Sn3Pb3SSe5 (P3m1)
functional: r²SCAN
lattice parameter along the a axis: 4.281 Å
lattice parameter c: 21.24 Å

KNbO3 (P4mm), Ge substituting for Nb, 1 in 8
functional: r²SCAN
lattice parameter along the a axis: 3.963 Å
lattice parameter c: 4.020 Å
average nearest-neighbor distance at the 6-coordinate dopant site: 1.946 Å
volume change per atom: -2.756 %

Sn3PdCa2 (Cm)
functional: r²SCAN
lattice parameter along the a axis: 10.98 Å
lattice constant b: 4.903 Å
lattice parameter c: 7.685 Å
crystallographic density Dx: 5.910 g/cm^3
average nearest-neighbor distance: 2.868 Å
∠(a, c) of the conventional cell: 132.5 deg

A15 IrTi3
functional: r²SCAN
lattice parameter along the a axis: 4.995 Å
crystallographic density Dx: 8.947 g/cm^3
average nearest-neighbor distance: 2.571 Å
minimum first-shell coordination distance d_min of Ir: 2.793 Å
maximum first-shell Ir–neighbour separation r_max: 2.793 Å
observed: a = 5.012 Å (experimental value quoted from ICSD 641115)